DFT results

Crystal; Space group; System; Theory; Remark; Result; experimental value
Y3InO6; Cmc21; -; r²SCAN; -; "F_vib(50 K) 59 meV atom⁻¹; F_vib(100 K) 57 meV atom⁻¹; F_vib(200 K) 47 meV atom⁻¹; F_vib(298 K) 30 meV atom⁻¹; F_vib(600 K) -62 meV atom⁻¹; F_vib(1000 K) -241 meV atom⁻¹"; -
trigonal CoCu₄Pt; P3̄m1, No. 164; (112̄0) surface, film thickness 7.8 Å; HSE06; -; "electronic DOS in a window of about ±0.2 eV centered on the Fermi energy 0.307 states/eV per atom; spin polarization around the Fermi energy -7.16 %; maximum site-projected spin moment 2.049 Bohr magnetons"; -
wolframite-type magnesium molybdate; P2/c, No. 13; -; revPBE; -; E_form -2.1 eV per atom; MgMoO4 (C2/m): formation enthalpy -329.9 kcal/mol (298 K)
wurtzite ZnO; P63mc; -1% biaxial strain in the (10-10) plane; PBEsol+U; without LO-TO splitting; maximum zone-center phonon frequency (no LO-TO splitting) 561 cm-1; ZnO (P63mc): highest zone-centre phonon 552 cm⁻¹ (the silent B1 mode, at 10 K, by inelastic neutron scattering, on a single crystal)
Sc₂O₂S(0001)/PbS(100); -; -; r²SCAN+rVV10; -; "work of separation per unit area 0.451 J m⁻²; shortest film–substrate distance 2.76 Å; interface dipole barrier 0.261 eV"; -
tetragonal InPt₆V; P4/mmm, No. 123; -; r²SCAN; -; "V 3d PDOS per atom integrated over occupied states 3.7; EF-referenced center of mass of the occupied V 3d partial DOS -2.36 eV; Pt 5d PDOS per atom integrated over occupied states 9.0; EF-referenced center of mass of the occupied Pt 5d partial DOS -3.57 eV; In 5s PDOS per atom integrated over occupied states 1.2; EF-referenced center of mass of the occupied In 5s partial DOS -6.51 eV"; -
LiMnO2; Pmmn; -; r²SCAN+U; -; "average Li Bader charge 0.91 e; average Mn Bader charge 1.77 e; average O Bader charge -1.34 e"; -
monoclinic PRhZr; P2₁/m, No. 11; -; r²SCAN; -; "imaginary part of the dielectric constant due to interband transitions at 3 eV 18; imaginary part of the dielectric constant due to interband transitions at 5 eV 10"; -
Li3Sc3Pd2PtSi3; Imm2; -; AM05; doubtful; direction-averaged hole mass mh (harmonic mean) 0.355 m_0; -
tetragonal NiV; P4/mmm, No. 123; -; WC; -; calculated band gap 0.0 eV; -
monoclinic CuKSSeTeTi; P2₁/m, No. 11; -; r²SCAN; -; "EFG tensor eigenvalue Vzz for Te -11.4 ×10²¹ V/m²; EFG asymmetry (Te) 0.04; EFG tensor eigenvalue Vzz for Se 8.80 ×10²¹ V/m²; EFG asymmetry (Se) 0.84; EFG tensor eigenvalue Vzz for S -2.24 ×10²¹ V/m²; EFG asymmetry (S) 0.41"; -
monoclinic BrH₂O₂Y; P2₁/m, No. 11; -; r²SCAN+rVV10; -; "Br 4p PDOS per atom integrated over occupied states 5.5; VBM-referenced center of mass of the occupied Br 4p partial DOS -1.54 eV"; -
triclinic Br₈I₂RbU; P1̄, No. 2; -; r²SCAN+rVV10; -; "I quadrupolar coupling magnitude 2698 MHz; highest NQR transition frequency for I 809 MHz"; -
tetragonal CaIrLaSr₂; P4/mmm, No. 123; -; r²SCAN; -; "Ca quadrupolar coupling magnitude 0.640 MHz; highest NQR transition frequency for Ca 0.137 MHz; EFG asymmetry (La) 0.00"; -
tetragonal Hf₃Se₂; I4/mmm, No. 139; -; r²SCAN+rVV10; -; atomic volume 21 Å3/atom; -
monoclinic AlAs₂In₄Sb₃; Cm, No. 8; -; PBEsol+D3(BJ); doubtful: it includes the strain energy of another functional's geometry; E_form 0.0 eV per atom; -
monoclinic Au₂Cu₄Pd₃; C2/m, No. 12; -; r²SCAN; -; "elastic tensor component C44 67.4 GPa; elastic tensor component C55 41.3 GPa; elastic tensor component C66 75.5 GPa; elastic tensor component C15 29.9 GPa; elastic tensor component C25 -5.2 GPa; elastic tensor component C35 -17.5 GPa"; -
perovskite potassium vanadium trifluoride; -; -; r²SCAN+U; -; "shear modulus μ 37.5 GPa; Young's modulus 96.6 GPa; Poisson ratio (ν) 0.29; theoretical density 3.45 g/cm3; bulk modulus −V(∂P/∂V) 75.4 GPa; A^U 1.6"; -
Li2W(PO4)2; P21/c; -; r²SCAN+U; -; "absolute difference between majority- and minority-spin VBM energies 1.53 eV; fully spin-polarised energy range at the bottom of the conduction band 0.99 eV"; -
Ti5Pd3; P4/mmm; -; r²SCAN; -; "Ti 3d PDOS per atom integrated over occupied states 2.9; EF-referenced center of mass of the occupied Ti 3d partial DOS -1.47 eV; Pd 4d PDOS per atom integrated over occupied states 9.2; EF-referenced center of mass of the occupied Pd 4d partial DOS -3.84 eV"; -
YZr2B6; P6/mmm; -; PBEsol+SOC; -; electronic DOS in a window of about ±0.2 eV centered on the Fermi energy 0.175 states/eV per atom; -
tetragonal AsGaPd₅; P4/mmm, No. 123; -; r²SCAN+SOC; The undoped crystal's own electrons and holes change the coefficient by 10 μV/K or more up to 10²⁰ per cm³ at 300 K, up to 10²¹ at 600 K and up to 10²¹ at 900 K, and the second set's often at heavier doping and lower temperature too. Those values hang on the overlap, and on giving electrons and holes the same relaxation time. r2SCAN can close a real gap; "Seebeck coefficient along a at zero doping and T = 300 K 2 μV K⁻¹; Seebeck coefficient along a at zero doping and T = 600 K 3 μV K⁻¹; Seebeck coefficient along a at zero doping and T = 900 K 5 μV K⁻¹; Sc (undoped, 300 K) 6 μV K⁻¹; Sc (undoped, 600 K) 12 μV K⁻¹; Sc (undoped, 900 K) 17 μV K⁻¹"; -
orthorhombic B₂Ge₂Pt₇; Cmmm, No. 65; -; r²SCAN; -; "ε′(633 nm) -0.48; imaginary part of the relative permittivity at 633 nm 25"; -
Zr2Ir5Sn; Pbam; 119Sn Mössbauer spectrum; r²SCAN; -; "isomeric shift of Sn referred to CaSnO₃ or SnO₂ 1.23 mm/s; quadrupole splitting ΔEQ of Sn 0.46 mm/s; EFG tensor eigenvalue Vzz for Sn -5.13 ×10²¹ V/m²; EFG asymmetry (Sn) 0.71"; -
Sr(OH)2; Pnma; -; r²SCAN; -; "elastic tensor component C11 83.1 GPa; elastic tensor component C12 17.0 GPa; elastic tensor component C13 16.0 GPa; elastic tensor component C22 85.3 GPa; elastic tensor component C23 31.2 GPa; elastic tensor component C33 95.8 GPa"; -
baddeleyite-type hafnium(IV) oxide; -; barium–hydrogen complex (Ba_Hf–Hᵢ); HSE06; the host may rearrange around Ba_Hf–H_i(+1); "ε(-/+) − Ev 1.39 eV; Ec − ε(-/+) 4.30 eV"; -
MgVIr2; P4/mmm; -; r²SCAN; -; "total DOS at the Fermi energy calculated with SOC 0.62 per eV per atom; atomisation energy per atom including spin-orbit effects 5.31 eV per atom"; -
CdC4O4; I4/mcm; -; r²SCAN; -; net spin moment 0.0 μ_B/atom; -
alpha-gallium(III) arsenate; -; gallium self-interstitial (Gaᵢ); HSE06; further charges may be stable; "ε(+/3+) − Ev 3.11 eV; Ec − ε(+/3+) 2.29 eV; ε(0/+) − Ev 5.25 eV; Ec − ε(0/+) 0.16 eV"; -
triclinic C₅H₁₂Cl₂N₄OZn; P1̄, No. 2; pressure: 6 GPa; HSE06+D3(BJ); -; calculated minimum direct band gap 5.633 eV; -
tetragonal NiRhTaZn; I4̄m2, No. 119; -; r²SCAN; -; E_form -0.4 eV per atom; -
monoclinic Ag₂GeHgSe₂Te₂; C2, No. 5; start: r²SCAN, carriers: holes; G₀W₀@r²SCAN, with spin-orbit coupling where it matters, at 300 K; -; DOS mass of holes mdh from G0W0 quasiparticle bands 0.44 m_0; -